DFT results

r²SCANh gives Fr<sub>2</sub>KBiH<sub>2</sub>F<sub>4</sub> (I4/mmm, no. 139) a theoretical minimum vertical band gap of 3.485 eV.
r²SCAN+D3(BJ) predicts that C$_{18}$H$_{10}$Cl$_2$O$_2$S$_2$ (No. 2) (at 2 gigapascals) has a theoretical minimum vertical band gap of 1.337 eV. Experimentally, C18H10Cl2O2S2 (P-1) at ambient pressure has an optical gap of 2.08 eV (295 K, optical spectroscopy).
r²SCAN+rVV10+SOC predicts that 1T-SnSe$_2$ has a theoretical minimum vertical band gap of 1.431 eV. As measured, SnSe2 (P-3m1) has a smallest direct gap of 1.62 eV (CdI2 type, single crystal, 300 K, forbidden direct transitions, optical absorption edge).
SOGGA gives pyrite-type MgSe2 (Pa-3) a theoretical minimum vertical band gap of 1.720 eV.